Calculations on tetragonal ordered Sc0.5In0.25Al0.25N (No. 119) with PET-MAD-S 1.6 (machine-learned potential) yield a lowest optical phonon frequency at Γ (imaginary shown as negative) of -160.5 cm⁻¹.
Calculations on trigonal CHfN2Zr2 (No. 164) with SevenNet-0 (machine-learned potential) yield a compression modulus of 245 GPa.
With PET-OMAD-S (machine-learned potential), we obtain for monoclinic As3Ba2BiMg4 (No. 8) a Hill-averaged shear modulus G_H of 28.00 GPa, an aggregate Young's modulus Y (VRH) of 68.62 GPa, a highest Γ-point phonon frequency of the simulation cell of 277.8 cm⁻¹, a mixing energy relative to BaMg2Bi2 and BaMg2As2 in the P-3m1 structure of 20.38 meV atom⁻¹, a Poisson's ratio ν_H in the Hill approximation of 0.226 and an aggregate compressional wave velocity V_P of 4.079 km/s.
Measurements on B2Hf (P6/mmm) find a density of 11.1 g/cm³ (C32, calculated from X-ray lattice constants) and a = 3.141 Å (hexagonal). Calculations on AlB2-type B2Hf with DFT (PBEsol) yield a density of 11.38 g cm⁻³, an average nearest-neighbor distance of 2.036 Å, a lattice constant a of 3.127 Å, a lattice constant c of 3.447 Å and a mean Hf-site bond distance (CN = 12) of 2.496 Å.
As measured, CoGa5Lu (P4/mmm) has a band gap of 0 eV (a metal, no gap). With r2SCAN meta-GGA, we obtain for tetragonal CoGa5Lu (No. 123) a calculated band gap E_g of 0.00 eV.
With DFT (PBE), we obtain for Li4SrAs2 (R-3m) an E_form of -0.87 eV atom⁻¹.
Calculations on hcp Re (No. 194) with WC (remark: doubtful) yield an average v_F of 5.197 10⁵ m/s.
Measurements on unstrained AsGa (zincblende, F-43m) find an electron mass of 0.068 m_e (300 K). Calculations on AsGa ([110], [001] shear strain component = +2.25%) with DFT (PBE) (remark: doubtful: the gap is so narrow that the bands may be inverted) yield an average electron effective mass of 0.02 m_e.